First-principles data

At the HSE06 level, Lu3YO in Pm-3m, #221 (pressurized to 0.5 GPa) shows a N(E) within ~0.2 eV of E_F of 1.060 states/eV per atom. According to WC, SrLaAl2Si2 in P-3m1, #164 has a N(E) within ~0.2 eV of E_F of 0.416 states/eV per atom. At the BLYP level, Ti5Cu4Al in P4/mmm, #123 shows a N(E) within ~0.2 eV of E_F of 1.245 states/eV per atom. At the MS0 level, PdSn2 in Fm-3m, #225 (ε_[001] = -3%, uniaxial) shows a N(E) within ~0.2 eV of E_F of 0.345 states/eV per atom, an average Fermi velocity of 9.846 10⁵ m/s and an axial stress under uniaxial loading (tensile positive) of -2.599 GPa. According to HSE06, Ga2Al3PBi4 in R3m, #160 (using the Ga2Al3PSb4 cell parameters) has a N(E) within ~0.2 eV of E_F of 0.021 states/eV per atom. According to HSE06, CaLa2Cd3 in P4/mmm has a N(E) within ~0.2 eV of E_F of 0.743 states/eV per atom. At the GGA-PBEsol level, TaIr3Al2 in P4/mmm, #123 shows a N(E) within ~0.2 eV of E_F of 0.260 states/eV per atom, a modulus of rigidity (Hill average) of 144.3 GPa, a Young's modulus E in the Hill approximation of 366.9 GPa, an elastic tensor component C11 of 475.6 GPa, an elastic tensor component C12 of 144.6 GPa and an elastic tensor component C13 of 187.3 GPa. According to r2SCAN+SOC, Ca2LaY in P4mm, #99 has a N(E) within ~0.2 eV of E_F of 1.387 states/eV per atom and an average Fermi velocity of 1.755 10⁵ m/s. At the HSE06 level, BaFe2C2 in I4/mmm, #139 (-3% (001) biaxial strain) shows a N(E) within ~0.2 eV of E_F of 0.360 states/eV per atom, a strain energy of 32.41 meV atom⁻¹ and an average in-plane normal stress (+ tensile, − compressive) of -12.16 GPa. At the r²SCAN level, RuNi4(1 1 0) in I4/m, #87 (11.9 Å thick layer) shows a N(E) within ~0.2 eV of E_F of 1.566 states/eV per atom. At the GGA-PBEsol level, MnAl2Ge in Cmcm, #63 (+3% (010) biaxial strain) shows a N(E) within ~0.2 eV of E_F of 0.463 states/eV per atom, a highest spin moment of any atom of 0.000 μ_B, a strain energy of 2.600 meV atom⁻¹ and an average in-plane normal stress (+ tensile, − compressive) of 0.447 GPa. At the vdW-DF-cx level, Ta2W3 in R-3m, #166 (ε_[0001] = -3%, uniaxial) shows a N(E) within ~0.2 eV of E_F of 0.511 states/eV per atom, a strain energy of 14.89 meV atom⁻¹ and an axial stress under uniaxial loading (tensile positive) of -10.16 GPa. According to rev-vdW-DF2, ordered HfTa0.5Nb0.5Ge in Immm, #71 has a N(E) within ~0.2 eV of E_F of 0.482 states/eV per atom. At the HSE06 level, PtS in F-43m, #216 shows a N(E) within ~0.2 eV of E_F of 0.697 states/eV per atom and an average Fermi velocity of 7.840 10⁵ m/s. According to MS-PBEl, Pd2Pt2Al in I4/mmm, #139 (ε_[100] = +2%, uniaxial) has a N(E) within ~0.2 eV of E_F of 1.000 states/eV per atom. According to HSE03, HfNbMo2C4 in Cmmm, #65 has a N(E) within ~0.2 eV of E_F of 0.392 states/eV per atom. According to TM, InGeBi in Cm has a N(E) within ~0.2 eV of E_F of 0.453 states/eV per atom. According to HSE06, Ti2AlSn in I-4m2, #119 has a N(E) within ~0.2 eV of E_F of 0.460 states/eV per atom, an average Fermi velocity of 4.769 10⁵ m/s, a modulus of rigidity (Hill average) of 76.85 GPa, a Young's modulus E in the Hill approximation of 190.8 GPa, an elastic tensor component C11 of 203.3 GPa and an elastic tensor component C12 of 121.2 GPa. At the mBEEF level, ZrTiAgIn in P4mm, #99 (using the ZrTiCuIn cell parameters) shows a N(E) within ~0.2 eV of E_F of 0.735 states/eV per atom. According to GGA-PBEsol, AgCu2I4 in P-42m (+1% biaxial strain in the (110) plane) has a N(E) within ~0.2 eV of E_F of 0.737 states/eV per atom, a strain energy of 0.751 meV atom⁻¹ and an average in-plane normal stress (+ tensile, − compressive) of 0.390 GPa. According to GGA-PBEsol, PtCu6Al in P-6m2, #187 (using the PtCu6In cell parameters) (remark: doubtful) has a N(E) within ~0.2 eV of E_F of 0.355 states/eV per atom. At the SCAN+rVV10 level, Hf3NbC2N2 in R3m shows a N(E) within ~0.2 eV of E_F of 0.271 states/eV per atom. According to OFR2, MgZrRu4 in F-43m, #216 (+1% (001) biaxial strain) has a N(E) within ~0.2 eV of E_F of 1.132 states/eV per atom, a strain energy of 1.204 meV atom⁻¹ and an average in-plane normal stress (+ tensile, − compressive) of 1.345 GPa. At the TPSS level, Co3Cu in P6_3/mmc, #194 shows a N(E) within ~0.2 eV of E_F of 0.852 states/eV per atom, a DOS spin polarization near E_F of -63.94 % and a highest spin moment of any atom of 1.695 μ_B. At the LDA level, BaRh3Zn2 in P6/mmm, #191 (-3.6% (0001) biaxial strain) (remark: doubtful: the average over energy may be far from the value at the Fermi level itself, and can even change the other way) shows a N(E) within ~0.2 eV of E_F of 1.121 states/eV per atom. At the r²SCAN level, Sc2TiB6 in P6/mmm, #191 shows a N(E) within ~0.2 eV of E_F of 0.258 states/eV per atom. According to mBEEF, FePd3 in I4/mmm has a N(E) within ~0.2 eV of E_F of 0.542 states/eV per atom, an average Fermi velocity of 3.777 10⁵ m/s, a DOS spin polarization near E_F of -40.94 % and a highest spin moment of any atom of 3.455 μ_B. Experiment gives FePd3 (Pm-3m) an ordered moment of 3 μB (for Fe, neutron diffraction). At the mBEEF level, 1T-Nb2CS2 in P-3m1, #164 ([1-100], [0001] shear strain component = +1.5%) shows a N(E) within ~0.2 eV of E_F of 0.292 states/eV per atom. According to r2SCAN+rVV10, the (010) surface of Y2Ni2Sn in Immm (5.6 Å film) has a N(E) within ~0.2 eV of E_F of 0.678 states/eV per atom. According to PBEsol+SOC, La2PdAl in P4/mmm, #123 has a N(E) within ~0.2 eV of E_F of 0.868 states/eV per atom. According to WC, B3AlP3As in Amm2, #38 (pressurized to 4.5 GPa) has a N(E) within ~0.2 eV of E_F of 0.076 states/eV per atom. According to LDA, CaRuFeP2 in I-4m2, #119 has a N(E) within ~0.2 eV of E_F of 0.374 states/eV per atom.